Calculated properties

| Crystal | Symmetry | Case | lab value | Theory | Remark | Result |
|---|---|---|---|---|---|---|
| yttrium disilicide (10-10) (P6/mmm) on nickel subsulfide (10-11) (R32), fit 2 | - | - | - | r2SCAN+rVV10 | - | work of interfacial separation 1.52 J m⁻²; minimum distance across the interface d_min 2.22 Å; ΔΦ (YSi2 relative to Ni3S2) -0.142 eV |
| TlSr2YCu2O7 | No. 25 | - | - | r2SCAN | - | n-type DOS effective mass 2.6 m_e; NC (300 K) 1e+20 cm^-3; energy offset of the next same-spin conduction band 0.00 eV; effective mass of holes 0.58 m_e; mdh* 3.1 m_e; hole effective density of states (Nv) at 300 K 1.4e+20 cm^-3 |
| CaScGaO4 | No. 160 | - | - | r2SCAN | - | ρ 4.12 g/cm3; E_hull (compound itself excluded from the hull) 160 meV/atom; cohesive energy 5.82 eV atom⁻¹ |
| Fe4Co8Ga3Si | Pm-3m | - | - | r2SCAN | - | N(E) within ~0.4 eV of EF 0.342 states/eV per atom; spin polarization near the Fermi level 12.42 %; maximum local spin moment 2.980 μ_B |
| CeNiAsO | P4/nmm | - | - | r2SCAN | - | average Bader volume of Ce 17.9 Å3; average Bader volume of Ni 12.9 Å3; average Bader volume of As 21.9 Å3; average Bader volume of O 12.4 Å3 |
| Ru2RhCo5 | No. 156 | Fe_Ru (site 1 of 2), x_Fe = 12.5% | - | r2SCAN | - | N(E) within ~0.4 eV of EF 0.993 states/eV per atom; spin polarization near the Fermi level -29.08 %; total spin magnetic moment of the cell 41.54 μ_B; maximum local spin moment 2.931 μ_B |
| CaNd3Sc4Te8 | No. 160 | - | - | r2SCAN | - | intermediate-to-maximum principal plasma frequency ratio 1; solar absorptance of a flat surface 58 %; luminous transmittance in daylight (10 nm film) 66 %; localized surface plasmon resonance quality factor −ε1/ε2 at 633 nm 0.00; reflectance R at λ = 633 nm 25 %; reflectance difference between polarizations at 633 nm 2 points |
| In2Sn2Te5 | No. 12 | - | - | r2SCAN+rVV10 shifted to the HSE06 gap | - | calculated absorption onset energy minus bandgap 0.11 eV; energy at which direct absorption first reaches 10 per micrometre 0.84 eV; absorption coefficient at 589 nm from direct transitions 40 per μm; limiting efficiency of a 0.5-micrometre-thick solar cell based on the direct absorption spectrum 6.1 % |
| wurtz-stannite Cu2MgSiSe4 | - | - | - | r2SCAN | - | lattice thermal conductivity along the a axis at 300 K from the Boltzmann transport equation with r2SCAN 3.74 W/m-K; r2SCAN lattice thermal conductivity κL in the b direction at 300 K from the phonon Boltzmann equation 3.08 W/m-K; phonon thermal conductivity along the c axis at 300 K from r2SCAN Boltzmann transport calculations 3.73 W/m-K; phonon MFP at 50% of cumulative κL at 300 K from the Boltzmann transport equation with r2SCAN 130.9 nm; direction-averaged phonon thermal conductivity of the isotopically pure crystal at 300 K from the Boltzmann transport equation with r2SCAN 3.57 W/m-K; relative weight of four-phonon processes in the scattering of heat-conducting phonons at 300 K (r2SCAN Boltzmann transport) 13.5 % |
| ZrTi3Cr2Mn3Fe3 | No. 156 | - | - | r2SCAN | - | ρ 6.68 g/cm3; E_hull (compound itself excluded from the hull) 95 meV/atom; cohesive energy 4.27 eV atom⁻¹; total density of states (TDOS) at EF 0.65 per eV per atom |
| HgPtCl6 | C2/m | - | - | vdW-DF | - | formation energy per atom -0.75 eV atom⁻¹ |
| AgSb2TeSe3 | No. 166 | - | - | r2SCAN+rVV10 | - | phonon cut-off frequency ν_max 207 cm-1; mean phonon frequency 102 cm-1; Debye temperature θD from the average phonon frequency 195 K; widest phononic band gap 7 cm-1; zero-point vibrational energy 18.9 meV/atom; specific heat at constant volume at 298 K 0.238 J/g·K |
| Mg6ZrS8 | No. 225 | - | - | HSE06 | - | calculated bandgap energy 3.00 eV |
| MgZrCu | No. 129 | - | - | PBEsol | - | formation energy per atom -0.10 eV atom⁻¹ |
| Sr2LaCu2GaO7 | No. 46 | T/K = 600 | - | r2SCAN | - | lattice contribution to the thermal conductivity along a within one grain of size 100 nm 1.3 W/m-K; b-axis lattice thermal conductivity of a single 100 nm grain 1.6 W/m-K; lattice contribution to the thermal conductivity along c within one grain of size 100 nm 2.0 W/m-K |
| AgF | No. 221 | - | - | r2SCAN | - | scattering efficiency of the strongest Raman line 0 ×10⁻⁹ per cm per sr; total Raman efficiency S_tot 0 ×10⁻⁹ per cm per sr |
| NaHClBr (0 1 0) surface | No. 8 | 8.8 Å thick film | - | PBEsol+D3(BJ) | - | conduction band minimum below the vacuum level 2.13 eV |
| Bi2TiO5 | No. 62 | - | - | r2SCAN | - | formation energy per atom -2.05 eV atom⁻¹ |
| CsPd2F5 | Imma | - | - | r2SCAN | - | net magnetic moment μ 0.00 μB/atom |
| film of Ti3Ga on InAlAs2(001) | - | - | - | r2SCAN | - | interfacial energy -0.01 J m⁻² |
| BiInS3 | No. 11 | F_S, 2e Wyckoff site, (x, y, z) = (0.43, 0.25, 0.15) | - | HSE06 | further charges may be stable | (+1/0) charge transition level above the VBM 1.97 eV; (+1/0) charge transition level below the CBM 0.00 eV |
| Cu2MgSiSe2S2 | No. 42 | vanadium atom occupying a Mg lattice site, at the allowed chemical potentials that minimize its formation energy | - | r2SCAN with HSE06 band edges | further charges may be stable | E_form (EF at midgap) 1.10 eV |
| TiMn3 | Cm | - | - | r2SCAN | - | number of electrons in occupied 3d states per Ti atom 2.9; centre of gravity of the occupied Ti 3d states with respect to the Fermi energy -1.49 eV; number of electrons in occupied 3d states per Mn atom 5.7; centre of gravity of the occupied Mn 3d states with respect to the Fermi energy -2.75 eV |
| Cu2MgSi4O12 | P-1 | - | - | r2SCAN | - | n-type DOS effective mass 4.8 m_e; NC (300 K) 2.7e+20 cm^-3; splitting between the lowest and second-lowest conduction bands 0.22 eV; effective mass of holes 13 m_e; mdh* 15 m_e; hole effective density of states (Nv) at 300 K 1.4e+21 cm^-3 |
| Ba6Sc2Al4O15 | No. 13 | N_O, Wyckoff site 2e at 0, 0.72, 0.25, growth conditions giving the lowest defect formation energy | - | r2SCAN with HSE06 band edges | further charges may be stable | defect formation energy ΔHD,q (q = +3, EF = EV) -2.58 eV; defect formation energy ΔHD,q (q = +2, EF = EV) -1.66 eV; defect formation energy ΔHD,q (q = +1, EF = EV) 0.25 eV; defect formation energy ΔHD,q (q = 0, EF = EV) 2.09 eV; defect formation energy ΔHD,q (q = -1, EF = EV) 4.35 eV |
| AgCuF3 | No. 2 | - | - | r2SCAN | - | shortest Cu–F distance 1.89 Å; shortest Ag–F distance 2.40 Å |
| BeSiAsP | No. 24 | Al_Be | - | HSE06 | - | (+1/0) charge transition level above the VBM 1.48 eV; (+1/0) charge transition level below the CBM 0.05 eV |
| AlB2-type WB2 | P6/mmm | - | WB2 (P63/mmc): band gap = 0 eV (metallic, no gap) | PBEsol | - | calculated bandgap energy 0.00 eV |
| M-YTaO4 | - | uniaxially strained by +1% along [100] | unstrained YTaO4 (P2/c): volume = 12.25 Å³/atom (diffraction) | PET-OMAD-S (machine-learned potential) | - | atomic volume 12.1 A^3/atom |
| NaLiZnSe2 | No. 156 | - | - | mBJ | - | hole effective mass (harmonic mean over directions) 0.836 m_e |
| Ca6Pt5Ag | No. 65 | - | - | r2SCAN | - | intensity reflection coefficient at 450 nm 56 %; intensity reflection coefficient at 550 nm 67 %; intensity reflection coefficient at 633 nm 74 %; intensity reflection coefficient at 650 nm 75 % |
| CrFe2Rh2 | C2/c | - | - | r2SCAN | - | EFG Vzz (Rh) 4.11 ×10²¹ V/m²; asymmetry parameter η of the Rh EFG tensor 0.94 |